{"formula": "YCrTiO5", "sg": "Pbam", "xc": "r2SCAN+U", "E above hull [meV atom⁻¹]": 0.0, "crystal density [g cm⁻³]": 4.91}
{"formula": "MgPt2In", "sg": "P4/mmm", "xc": "WC", "mean density of states in a window of roughly ±0.2 eV centred on E_F [states/eV per atom]": 0.253, "Fermi-surface average of v_F [10⁵ m/s]": 9.953}
{"formula": "Sc2Mn2Ga2C", "sg": "C2/m", "xc": "DFT (r2SCAN)", "elastic stiffness constant C46 [GPa]": -1.0}
{"formula": "BaCuAg", "sg": "P-6m2", "xc": "DFT (r2SCAN)", "formation energy from the elements [eV/atom]": -0.12}
{"formula": "chalcopyrite AgAlSe2", "case": "uniaxial [001] strain of +1%", "xc": "PET-OMat-S (machine-learned potential)", "lowest zone-centre optic mode frequency (negative when imaginary) [cm⁻¹]": 27.60}
{"formula": "CaIr3Si2", "sg": "P6/mmm", "xc": "DFT (r2SCAN)", "Re(ε) at 633 nm": -5.2, "dielectric loss factor ε″ at 633 nm wavelength": 10}
{"formula": "Hf2TiPt4Sb4", "sg": "I-42m", "xc": "DFT (r2SCAN)", "remark": "signs depend on the cell's orientation", "piezoelectric strain constant d14 [pC/N]": -1.4, "piezoelectric strain constant d36 [pC/N]": -0.4}
{"formula": "La2YB6", "sg": "R-3m", "xc": "DFT (r2SCAN)", "mean density of states in a window of roughly ±0.4 eV centred on E_F [states/eV per atom]": 0.444, "isotropic shear modulus μ (Hill approximation) [GPa]": 77.70, "aggregate Young's modulus Y (VRH) [GPa]": 193.6, "highest Γ-point phonon frequency of the simulation cell [cm⁻¹]": 681.8, "YB2–LaB2 mixing energy (P6/mmm endmembers as reference) [meV atom⁻¹]": 48.51, "isotropic Poisson ratio (VRH)": 0.246}
{"formula": "CuIn2PSe2", "sg": "I-4m2", "xc": "DFT (r2SCAN)", "unit-cell edge length a [Å]": 4.148, "lattice parameter c [Å]": 17.43, "crystal density [g cm⁻³]": 5.340, "mean NN distance [Å]": 2.489}
{"formula": "stannite Cu2HgGeS4", "sg": "I-42m", "case": "+0.5% equibiaxial strain in (110)", "expt.": "unstrained Cu2HgGeS4 (I-42m): volume = 19.84 Å³/atom (diffraction)", "xc": "DFT (PBEsol)", "cell volume per atom [Å3/atom]": 19.6}
{"formula": "Ag2CrTe4", "sg": "Imma", "xc": "r2SCAN+rVV10", "elastic stiffness constant C11 [GPa]": 77.1, "elastic stiffness constant C12 [GPa]": 45.5, "elastic stiffness constant C13 [GPa]": 43.2, "elastic stiffness constant C22 [GPa]": 82.2, "elastic stiffness constant C23 [GPa]": 53.1, "elastic stiffness constant C33 [GPa]": 64.5}
{"formula": "Mo3Cr", "sg": "Immm", "case": "-1% equibiaxial strain in (001)", "xc": "DFT (r2SCAN)", "lowest zone-centre optic mode frequency (negative when imaginary) [cm⁻¹]": 148.9}
{"formula": "NH4Ga(NH3)F4", "sg": "C2/m", "case": "CB electrons", "xc": "r2SCAN + spin-orbit coupling", "thermopower S with 1e+18 carriers/cm³ at 600 K [μV K⁻¹]": -497, "thermopower S with 1e+19 carriers/cm³ at 600 K [μV K⁻¹]": -302, "thermopower S with 1e+20 carriers/cm³ at 600 K [μV K⁻¹]": -126}
{"formula": "La2MgAlO6", "sg": "R-3", "xc": "DFT (r2SCAN)", "reflectance dip wavelength [nm]": 580, "dip reflectance [%]": 4}
{"formula": "V5Ga3", "sg": "I-4m2", "case": "(100) surface, 5.5 Å film", "xc": "hybrid DFT (HSE06)", "computed band gap E_g [eV]": 0.00}
{"formula": "chalcopyrite CuAlTe2(110) on tetragonal AlInAs2(100) [zincblende (110)]", "xc": "r2SCAN+rVV10", "W_sep [J m-2]": 1.38, "smallest atom-to-atom distance between the two slabs [Å]": 2.34, "interfacial dipole step Δ_dip [eV]": -0.07}